DFT results

B3N2As [I-4m2] was studied in r2SCAN, where its volume per atom equals 8.2 Å³/atom.

Within r2SCAN, hexagonal Ga3Ni2CoY3 [P-62m] (NSP calculation) is found to have a volume per atom of 17.6 Å³/atom.

tetragonal In2NaRbTe4 [P4/nbm] was studied in r²SCAN+rVV10, where its volume per atom equals 33.5 Å³/atom.

zinc-blende CdSe [F-43m] was studied in WC, where its volume per atom equals 27.9 Å³/atom. When CdSe (P63mc) is measured, the volume is 28.05 Å³/atom (diffraction).

Within r²SCAN+D4, cubic Hg3Te2Br2 [I213] is found to have a volume per atom of 32.0 Å³/atom. Measurements on it find a volume of 31.01 Å³/atom (diffraction).

Within rev-vdW-DF2, hcp Zn [P63/mmc] (uniaxial strain ε = +3.6% along [11-20]) is found to have a volume per atom of 15.0 Å³/atom. Measurements on unstrained Zn (P63/mmc) find a volume of 15.21 Å³/atom (diffraction).

tetragonal Si2OBr6 [P42nm] was studied in r2SCAN, where its volume per atom equals 36.1 Å³/atom.

Within PBEsol, B1 SrS is found to have a volume per atom of 26.7 Å³/atom. Experimentally, SrS (Fm-3m) has a volume of 27.26 Å³/atom (diffraction).

Within r2SCAN, hexagonal AlRe3Sc2 [P63/mmc] is found to have a volume per atom of 17.0 Å³/atom.

Within r2SCAN, tetragonal Tl2Cd2Ba [I4/mmm] is found to have a volume per atom of 30.5 Å³/atom.

trigonal S [P3121] was studied in r²SCAN+rVV10, where its volume per atom equals 23.8 Å³/atom. In the lab, S (Fddd) shows a volume of 26.15 Å³/atom (293 K, diffraction).

TiNb2B4 [Immm] was studied in r2SCAN, where its volume per atom equals 10.2 Å³/atom.